Sc3In3(NO3)2F16 (P-1), start: r²SCAN; G0W0 from r2SCAN; least direct gap by G0W0 from r2SCAN 8.06 eV; excess of the least direct gap over the band gap by G0W0 from r2SCAN 0.07 eV
hexagonal Nb3NiS6 (P6322), manganese-for-nickel substitution (Mn(Ni)), 1 in 4; r²SCAN; lattice constant a 5.807 Å; lattice constant c 12.12 Å; mean distance from the doped site to its 6 nearest neighbours 2.517 Å; change in volume per atom 1.501 %
monoclinic Rb2DyErSe4 (P2/m); HSE06 (remark: 4f levels left out); theoretical least direct gap 2.71 eV
tetragonal Ca2YbCu2O4Br2 (I4/mmm); r2SCAN+U+rVV10; electrons per atom (filled shells, Yb 5d) 1.1; band centre from the Fermi level (filled shells, Yb 5d) -4.91 eV; electrons per atom (filled shells, Yb 4f) 13.5; band centre from the Fermi level (filled shells, Yb 4f) -1.49 eV; electrons per atom (filled shells, Cu 3d) 9.4; band centre from the Fermi level (filled shells, Cu 3d) -3.94 eV
monoclinic Cs3OF (P21/m); r2SCAN+rVV10; hole mass (along b) 3.5 m_e; hole mass (along a) 4.2 m_e; hole mass (along c) 47 m_e
orthorhombic BaMgAg2Ga (Imm2); r²SCAN; colour CIELAB (L*) 82; colour CIELAB (a*) 3; colour CIELAB (b*) 3; colour CIELAB (C*) 4
monoclinic KPbPSe4 (P21/m); r2SCAN+rVV10; electrons per atom (filled shells, Se 4p) 4.6; band centre from the valence band top (filled shells, Se 4p) -1.95 eV
CuC32N8Cl16 (C2/m); r2SCAN+rVV10; nearest neighbours (C–N) 1.32 Å; nearest neighbours (C–C) 1.39 Å; nearest neighbours (C–Cl) 1.70 Å; nearest neighbours (Cu–N) 1.95 Å
Ni7PdGe8 (P-1); r2SCAN, harmonic; top of the phonon spectrum by r2SCAN 281 cm⁻¹; lowest phonon among the waves that double the cell (negative if imaginary) by r2SCAN 54 cm⁻¹; ratio of the lowest phonon gap's upper edge to its lower by r2SCAN (1 if there is no gap) 1.00
orthorhombic NaMnBr2Cl (Cmcm); r2SCAN+U+rVV10 shifted to the HSE06 gap; onset of direct absorption at 1 per μm 5.07 eV; theoretical onset above band gap 0.59 eV; onset of direct absorption at 10 per μm 5.30 eV; direct absorption at 589 nm 0.00 per μm; efficiency of an ideal solar cell 0.5 μm thick by direct absorption 0.0 %
HfZrO4 (Pc), Al on Hf's site next to Al on Zr's site, an ordered alloy; HSE06 (remark: the host may rearrange around Al_Hf–Al_Zr(0); shallow levels aren't counted); highest stable charge 0 e
rhombohedral Rb2Zr(IO3)6 (R-3); HSE06; theoretical least direct gap 4.98 eV; theoretical band gap with spin-orbit coupling 4.68 eV; theoretical least direct gap with spin-orbit coupling 4.90 eV
CoPt3 (Pm-3m); B3LYP; elastic constant C33 242 GPa; elastic constant C44 88.2 GPa; elastic constant C66 88.2 GPa; vs experiment: C44 102 GPa (L12 ordered (Cu3Au type), single crystal, 300 K, inelastic neutron scattering)
K2TlTe2 (Ibam); r2SCAN+rVV10; field gradient Vzz (K) -0.77 ×10²¹ V/m²; field gradient's asymmetry (K) 0.74; quadrupole coupling size (K) 1.12 MHz; highest NQR line (K) 0.608 MHz; field gradient Vzz (Tl) -1.61 ×10²¹ V/m²; field gradient's asymmetry (Tl) 0.27
monoclinic La6AsSe2S3 (C2/m); r2SCAN+rVV10; electrons per atom (filled shells, La 5d) 2.1; electrons per atom (filled shells, La 4f) 0.2; band centre from the Fermi level (filled shells, La 4f) -2.39 eV; electrons per atom (filled shells, As 4s) 1.4; band centre from the Fermi level (filled shells, As 4s) -10.59 eV; electrons per atom (filled shells, As 4p) 3.7
rhombohedral Ti3Nb3Bi2 (R32); r²SCAN; bulk modulus 136 GPa